First-principles data

- tetragonal ordered Ta0.25Nb0.75Co in No. 107: r2SCAN+rVV10 volume 14 Å³ per atom
- hexagonal lanthanum fluorocarbonate in No. 189, n-type carriers: r2SCAN + spin-orbit coupling (remark: The electrons are so heavy that they may hop rather than move in bands, which the calculation assumes) Seebeck coefficient at 300 K (doping 1e+18 per cm³) -765 μV/K, Seebeck coefficient at 300 K (doping 1e+19 per cm³) -567 μV/K, Seebeck coefficient at 300 K (doping 1e+20 per cm³) -370 μV/K, Seebeck coefficient at 300 K (doping 1e+21 per cm³) -179 μV/K
- monoclinic Ba2Fe2Ge2N in No. 12: r²SCAN nearest neighbours (Fe–N) 1.80 Å, nearest neighbours (Fe–Ge) 2.42 Å, nearest neighbours (Ba–N) 2.92 Å
- Cu3Ga in P63/mmc: r²SCAN volume 12 Å³ per atom
- orthorhombic AsPO4 in No. 62: r2SCAN+rVV10 volume 12 Å³ per atom [observed: volume 12.71 Å³/atom (diffraction)]
- cubic FeBe2 in No. 227, double counting: fixed, bands: r2scan, kelvin: 600: r2SCAN+DMFT at 600 K with a fixed double counting, paramagnetic paramagnet's gap by DMFT 0.0 eV, paramagnet's largest lasting local moment along one axis by DMFT 0.90 μB, largest instantaneous local moment along one axis by DMFT 1.87 μB [observed: FeBe2 (P63/mmc): band gap 0 eV (a metal, no gap)]
- trigonal ordered Mg0.125Cd0.875O in No. 156: PET-OMat-S (machine-learned potential) mean lattice thermal conductivity at 300 K 7.843 W/(m K), lattice thermal conductivity across the c axis at 300 K 7.126 W/(m K), lattice thermal conductivity along the c axis at 300 K 9.275 W/(m K), mean lattice thermal conductivity at 300 K with a single isotope of each element 8.095 W/(m K)
- hexagonal Mg6ZnIn2 (10-10) surface in No. 189, 21.0 Å thick: r²SCAN surface energy 0.7 J/m²
- rhombohedral Sr2MgRhZn6 in No. 166: r²SCAN absorption of a small sphere in water (400 to 700 nm) 29 μm²/μm³, absorption of a small sphere in water (700 to 1350 nm) 3.9 μm²/μm³
- C16H20CuMo6N6O22 in P-1: r2SCAN+rVV10 other spins edge below the valence band top 0.63 eV, other spins edge above the conduction band bottom 0.80 eV
- orthorhombic LiMnNp2O8 in No. 65: r²SCAN energy above hull 82 meV/atom, cohesive energy 5.72 eV/atom, density 7.63 g/cm³, formation energy with spin-orbit coupling -2.738 eV/atom
- monoclinic Ti3B2 in No. 12: r²SCAN formation energy -0.7 eV per atom
- triclinic SrSiB2O6 in No. 1: r²SCAN volume 10 Å³ per atom
- non-crystalline TeO2, O vacancy, site-averaged: HSE06 (remark: this method failed its lab check; a learned potential made the glass) effective correlation energy U (charge +1) -0.90 eV, effective correlation energy U (charge 0) 1.39 eV, effective correlation energy U (charge -1) -0.92 eV
- cubic NbV4W in No. 216: PBEsol lowest optical phonon at the zone centre (negative if imaginary) 163.8 cm⁻¹
- rhombohedral Na2B2ZrO6 in No. 166: PBEsol lowest optical phonon at the zone centre (negative if imaginary) -140.7 cm⁻¹, mean electronic relative permittivity 3.244, long-wavelength refractive index (mean over directions) 1.801, birefringence (extraordinary less ordinary index) -0.171
- non-crystalline Ga–Al–W–Sn–O (21.7 at.% Ga, 8.5 at.% Al, 4.8 at.% W, 1.8 at.% Sn and 63.2 at.% O): r2SCAN+rVV10 (remark: a learned potential made the glass) density 5.171 g/cm³, Young's modulus 103.218 GPa, mean coordination of the cations 4.718, mean bond length 1.874 Å, formation energy -2.272 eV/atom
- trigonal Y3N2S in No. 164, wavelength: 555, thickness: 200: PBEsol redness a* 10, yellowness b* -17, chroma C* 20, share of sunlight that a flat surface absorbs 57 %, transmittance of daylight through a film 200 nm thick 13 %, width of the hyperbolic range of photon energy 0.45 eV
- hexagonal SrRh3Si2 in No. 191: r²SCAN shear modulus 87.6 GPa, Young's modulus 222 GPa, Poisson ratio 0.27, density 7.52 g/cm³, hydrostatic bulk modulus 156 GPa, universal anisotropy index 0.11
- Cd2YSi2 in I4/mmm: PET-MAD-S 1.6 (machine-learned potential) formation energy -0.2 eV per atom
- Sr2Y4Cu2Fe2O13 in C2/c: r2SCAN+U energy above hull 6 meV/atom, density 5.53 g/cm³
- non-crystalline La2O3, La-site Au: HSE06 (remark: this method missed its lab check; a learned potential made the glass) standard deviation over sites of the vertical level above valence band (charge +1 to 0) 0.28 eV, standard deviation over sites of the vertical level above valence band (charge 0 to -1) 0.20 eV, standard deviation over sites of the vertical level above valence band (charge -1 to 0) 0.45 eV, standard deviation over sites of the vertical level above valence band (charge -1 to -2) 0.57 eV
- Cs3PaPu3Se8 in R-3m: r2SCAN+rVV10 shifted to the HSE06 gap computed onset above band gap 0.00 eV, onset of direct absorption at 10 per μm 2.07 eV, direct absorption at 589 nm 13 per μm, efficiency of an ideal solar cell 0.5 μm thick by direct absorption 21.6 %
- tetragonal La2Co3CuAs4 in No. 115: PET-OMat-S (machine-learned potential) bulk modulus 112 GPa
- Al2SbAs in I-42d, (101) surface, ending in half a plane of Al over As, from the bulk band edges: HSE06 surface ionization energy 6.0 eV
- 2H-silicon carbide, Si-site P: r2SCAN with HSE06 band edges (remark: further charges may be stable) transition level above valence band (+1/0) 3.12 eV, transition level below conduction band (+1/0) 0.05 eV [observed: SiC (4H, P63mc): defect level below the conduction band 53 meV (for P, 300 K, donor, hexagonal site); SiC (6H, P63mc): defect level below the conduction band 130 meV, or 0.13 eV (for P, donor, cubic Si site)]
- monoclinic CuCdAlTe3 in No. 8, free holes: r2SCAN + spin-orbit coupling (remark: The undoped crystal's own electrons and holes change the coefficient by 10 μV/K or more up to 10¹⁸ per cm³ at 900 K, and the second set's often at heavier doping and lower temperature too. Those values hang on the gap, and on giving electrons and holes the same relaxation time. r2SCAN usually makes a gap too narrow. HSE06 gives these bands a gap of 1.36 eV) highest power factor over relaxation time (300 K) 6.6 ×10¹⁰ W/(m K² s), highest power factor over relaxation time (600 K) 18 ×10¹⁰ W/(m K² s), highest power factor over relaxation time (900 K) 30 ×10¹⁰ W/(m K² s)
- hexagonal Ca3ZnAl3Ga2 in No. 189: PBEsol elastic constant C33 86.39 GPa, elastic constant C44 60.07 GPa, Poisson's ratio (Hill average) 0.212, longitudinal speed of sound in a polycrystal 5.492 km/s, transverse speed of sound in a polycrystal 3.319 km/s, elastic Debye temperature 397.6 K
- orthorhombic MgZn2SSe2 in No. 36: PET-OMat-S+D3(BJ) (machine-learned potential) volume 23 Å³ per atom
- tetragonal titanium tetrafluoride in No. 88: r2SCAN+U+rVV10 density 3.27 g/cm³, energy above competing phases 6 meV/atom [observed: TiF4 (Pnma): density 2.798 g/cm³ (293.7 K)]
- orthorhombic ErSeBr in No. 59, fixed ErSeI cell: r2SCAN+D3(BJ) largest spin moment on one atom 2.947 μB
- monoclinic Sc2Ta3C4 in No. 12: r²SCAN formation energy -0.8 eV per atom